Simulation summary

Calculations on Zr3GeO8 (I-42m) with r2SCAN, at 300 K with vibrations yield a volume at 300 K with vibrations by r2SCAN of 11.10 Å³ per atom. In the lab, it shows a volume of 10.91 Å³/atom (diffraction). Calculations on CsAsS3 (C2/m) with r2SCAN+rVV10, at 300 K with vibrations yield a volume at 300 K with vibrations by r2SCAN of 31.81 Å³ per atom. Calculations on chalcopyrite CdSiAs2 (I-42d) with r2SCAN, at 300 K with vibrations yield a volume at 300 K with vibrations by r2SCAN of 24.11 Å³ per atom. Calculations on LiTa3O8 (P21/c) with r2SCAN, at 300 K with vibrations yield a volume at 300 K with vibrations by r2SCAN of 11.57 Å³ per atom. Experiment gives LiTa3O8 (C2/c) a volume of 11.41 Å³/atom (diffraction).